r²SCAN gives Zr2Cu6P5 (I4/mmm) a volume of 14.2 Å³/atom. r²SCAN+rVV10 predicts that Li2(NH3)CN2 (P1) has a volume of 10.6 Å³/atom. r²SCAN+rVV10 predicts that BiIrSe2S (Pnma) has a volume of 22.4 Å³/atom. r²SCAN predicts that TiVCo4Ge2 (P4/mmm) has a volume of 12.0 Å³/atom. r²SCAN predicts that FeCr2Se4 (C2/m) has a volume of 19.4 Å³/atom. RPBE+D3 predicts that ordered Ga0.5Al0.5P (P-4m2) (-1.6% (100) biaxial strain) has a volume of 20.4 Å³/atom. PET-OMAD-S (machine-learned potential) gives zircon-type LuVO4 (I41/amd) (at 9 GPa) a volume of 12.0 Å³/atom. Experiment gives LuVO4 (I41/amd) at ambient pressure a volume of 12.80 Å³/atom (298 K, diffraction). r²SCAN gives LaNiCu4 (P-6m2) a volume of 15.1 Å³/atom. r²SCAN predicts that RbNa2Zn3As3 (P63/mmc) has a volume of 23.8 Å³/atom. GGA-PBE gives 4H-Ag (P63/mmc) a volume of 17.8 Å³/atom. In the lab, it shows a volume of 18.04 Å³/atom (diffraction). r²SCAN+rVV10 gives ZrTiS6 (P21/m) a volume of 19.8 Å³/atom. r²SCAN gives InTaSe2 (P-6m2) a volume of 23.9 Å³/atom. GGA-PBEsol gives rock-salt RbH (Fm-3m) a volume of 26.0 Å³/atom. In the lab, it shows a volume of 27.50 Å³/atom (diffraction). r²SCAN gives Ta2NiSi2 (C2/m) a volume of 14.0 Å³/atom. GGA-PBEsol predicts that SnGeSSe (R3m) (+1.5% biaxial strain in the (0001) plane) has a volume of 23.0 Å³/atom. r²SCAN gives CuFeO(PO4) (C2/c) a volume of 11.0 Å³/atom. As measured, CuFeO(PO4) (Pnma) has a volume of 10.77 Å³/atom (diffraction). r²SCAN+D4 predicts that NbOI2 (Pmn21) has a volume of 27.7 Å³/atom. GGA-PBE gives rocksalt PbSe (Fm-3m) a volume of 30.0 Å³/atom. Measurements on it find a volume of 28.45 Å³/atom (120 K, diffraction). r²SCAN predicts that CaRh2Si2 (I4/mmm) has a volume of 16.6 Å³/atom. r²SCAN+rVV10 predicts that RbAu2Br5Cl2 (C2/c) (nonmagnetic calculation) has a volume of 30.0 Å³/atom. GGA-PBE predicts that AlPN2 (P-4m2) has a volume of 11.1 Å³/atom. PET-OMAD-S (machine-learned potential) predicts that Be2C (Fm-3m) (at 10 GPa) has a volume of 6.4 Å³/atom. Experimentally, Be2C (Fm-3m) at ambient pressure has a volume of 6.77 Å³/atom (diffraction). PBEsol+D3(BJ) predicts that rutile-type SiO2 (ε_[110] = -2%, uniaxial) has a volume of 7.7 Å³/atom. In the lab, unstrained SiO2 (P42/mnm) shows a volume of 7.75 Å³/atom (diffraction). r²SCAN predicts that γ-TiCu has a volume of 14.1 Å³/atom. When TiCu (P4/nmm) is measured, the volume is 14.22 Å³/atom (diffraction). r²SCAN gives Mg2GeSe4 (Pnma) a volume of 24.0 Å³/atom. r²SCAN+rVV10 gives PuO2(OH)2·4H2O (P1) a volume of 9.7 Å³/atom. r²SCAN+rVV10 predicts that zinc-blende InAs (F-43m) has a volume of 28.1 Å³/atom. Measurements on InAs (F-43m) find a volume of 27.79 Å³/atom (diffraction). r²SCAN gives MgZnO2 (P4/mmm) a volume of 9.5 Å³/atom. r²SCAN gives RbAu3Te2 (P-3m1) a volume of 34.1 Å³/atom. GGA-PBE predicts that HfZr2CN2 (P-3m1) has a volume of 12.4 Å³/atom. r²SCAN predicts that CrB-type NbB has a volume of 11.4 Å³/atom. As measured, NbB (Cmcm) has a volume of 11.39 Å³/atom (diffraction). r²SCAN gives SmMnCoSi2 (I-4m2) a volume of 16.0 Å³/atom.